First-principles data

According to r2SCAN, cubic SnNiNb (space group F-43m) has a shear modulus of 70.2 GPa, a modulus of elasticity in tension of 183 GPa, a Poisson's ratio (μ) of 0.30, a ρ of 8.42 g/cm³, a bulk modulus of 156 GPa and a universal anisotropy index A^U of 0.02.
According to r2SCAN with HSE06 band edges, interstitial H in K3VO3S (space group P21/m) (in the growth that favours it most) has a formation energy (charge +1, Fermi level at VBM) of -1.11 eV, a formation energy (charge 0, Fermi level at VBM) of 1.53 eV and a formation energy (charge -1, Fermi level at VBM) of 5.36 eV.
At the r2SCAN level, the (1 1 2) orthorhombic NiCo2Ge2 surface (space group Pmma) shows a surface energy per unit area of 1.88 J/m².
According to r2SCAN+rVV10, tetragonal ordered GeTe0.8Se0.2 (space group I4/mmm) has a bulk modulus of 57 GPa. Experiment gives GeTe0.8Se0.2 (alloy, R3m) a bulk modulus of 45 GPa (synchrotron powder XRD in a diamond anvil cell).
According to Ziman's formula (on r2SCAN's electron-phonon coupling, with PBEsol's spin-orbit correction), orthorhombic Bi2PdRh2Mg (space group Cmmm) (spin-orbit: if heavy) has a phonon-limited TCR at 300 K (r2SCAN, including any SOC correction) of 0.344 % per K.
At the r2SCAN+U level, tetragonal Ti2Ba2CsF11 (space group I-4m2) shows an average volume of cesium atoms by Bader partitioning of 37.5 Å^3, an average volume of barium atoms by Bader partitioning of 23.0 Å^3, an average volume of titanium atoms by Bader partitioning of 8.0 Å^3 and an average volume of fluorine atoms by Bader partitioning of 15.5 Å^3.
According to r2SCAN, tetragonal IrMnTi2 (space group P4/mmm) has an orbital-resolved DOS at E_F for Ti 3d (eV⁻¹ per Ti atom) of 0.14, an orbital-resolved DOS at E_F for Mn 3d (eV⁻¹ per Mn atom) of 0.099 and an orbital-resolved DOS at E_F for Ir 5d (eV⁻¹ per Ir atom) of 0.070.
According to PBEsol, hexagonal ScKTe2 (space group P63/mmc) (on the lattice of RbScTe2) has a lowest optical-branch frequency at the BZ center (negative for an imaginary mode) of 27.30 cm⁻¹.
At the r2SCAN level, orthorhombic Al4Au3Y2Si2 (space group Cmmm) shows an occupation n_3p per Si atom of 3.0 and a mean energy of the filled silicon 3p states measured from the Fermi level of -3.67 eV.
According to r2SCAN, monoclinic TmTl2KF6 (space group P21/c) has an effective mass of electrons of 0.61 m_0.
At the MACE-MPA-0 (machine-learned potential) level, Sc3RuCoGa4 (space group P-6) shows a volume of 16.5 A^3/atom.
According to r2SCAN, orthorhombic SnRh6Ti5 (space group Immm) has a density of states at the Fermi level with spin-orbit coupling of 0.50 per eV per atom.
According to r2SCAN+rVV10, amorphous Zr-Ta-Lu-O (cation ratio Zr:Ta:Lu = 72:21:7) (remark: a learned potential made the glass) has a high-frequency relative permittivity (ε_∞) of 4.57 and an ε_s of 22.4.
According to r2SCAN+rVV10, Zn(0001) on TiSi2(010) (C49 structure) has a work of separation of 2.01 J/m², an equilibrium contact angle of 0 ° and an interfacial distance of 1.87 Å.
At the r2SCAN level, Ca2Cu17 (space group R-3m) shows a bulk elastic modulus of 117 GPa.
At the r2SCAN level, the V_W[0] defect in hexagonal CrMoW2N4 (space group P-6m2) (32-atom cell) shows an average displacement of first-nearest-neighbor atoms away from the defect site of -0.013 Å and a max. displacement of host atoms of 0.116 Å.